DFT results

Crystal	Space group	Case	Functional	Theoretical minimum direct energy gap [eV]	measured
SrCd2P2	#164	-	WC	0.745	band gap = 1.29 eV (a direct gap, at 298 K, by photoluminescence, on a powder)
zinc-blende AlAs	#216	+0.75% biaxial strain in the (110) plane	GW (G0W0 from LDA)	2.389	unstrained AlAs (F-43m): smallest direct gap = 2.9 eV (300 K)
YInGa2O6	#146	+3% biaxial strain in the (10-10) plane, other dimensions held	DFT-PBE	1.938	-
Al2GaP2As	#119	-	DFT-PBEsol	1.614	-
GeSi7	P3m1	-	DFT-HSE06	1.779	-
Ga2PSb	-	film, in (11-20) orientation,, about 8 Å thick, with Bi for the outermost Sb	DFT-PBEsol	1.133	-
SbNbC2	-	ultrathin sheet, +1.2% uniaxial strain in its plane, at right angles to a shortest lattice vector	DFT (LDA)	1.636	-
Mg3ICl5	#157	ultrathin sheet, 1 layer	r2SCAN+D3(BJ)	5.861	-
BeZnSe2	R3m	+1% biaxial strain in the (0001) plane	DFT-PBEsol	2.210	-
GaBP2	P-4m2	at 1.5 GPa	PBEsol0	2.061	-
tetragonal PtS	-	at 3 GPa	GW (G0W0 from PBE)	1.231	PtS (P42/mmc) at ambient pressure: band gap = 0.64 eV (thermal gap)
GaAlN2	#166	-	PBE0@PBE	4.921	-